compound  symmetry  theory  isochoric heat capacity (50 K) [J/(mol K)]  isochoric heat capacity (100 K) [J/(mol K)]  isochoric heat capacity (200 K) [J/(mol K)]  isochoric heat capacity (298 K) [J/(mol K)]  isochoric heat capacity (600 K) [J/(mol K)]  isochoric heat capacity (1000 K) [J/(mol K)]  experimental value
Hf2N2S  P63/mmc  r²SCAN  17.5  45.5  79.0  97.0  116.0  121.5  -
BaSO4  Pnma  r²SCAN  31.2  57.6  83.4  101.4  129.6  141.0  heat capacity 101.75 J/(mol K) (298 K)
Zr2Ga3  #43  r²SCAN  32.5  80.5  110.5  118.0  123.0  124.0  -
ZrIr  #63  r²SCAN  18.0  35.6  45.4  47.8  49.4  49.6  -
Zn2GeSiAs4  #121  r²SCAN  51.2  112.0  166.4  183.2  195.2  197.6  -
beta-InSe  P63/mmc  r²SCAN+rVV10  21.0  36.4  45.6  47.8  49.4  49.8  heat capacity 49.42 J/(mol K) (298.15 K, adiabatic calorimetry)
Na3AlAs2  Ibam  r²SCAN  48.0  97.2  131.4  140.4  147.6  148.8  -
Ta  P-421m  r²SCAN  9.8  18.7  23.1  24.1  24.7  24.9  Ta (Im-3m): heat capacity 25.7 J/(mol K) (at STP)
Rb2NaCo(CN)6  #14  r²SCAN  96  166  251  294  341  366  -
Gd2VO4(AsO4)  #119  r²SCAN  38  104  182  223  272  289  -
TlCu(SO4)(OH)  #11  r²SCAN+rVV10  48.6  80.1  120.6  148.5  189.9  207.0  -
Mg6Se5S  #12  r²SCAN  72  182  259  281  294  298  -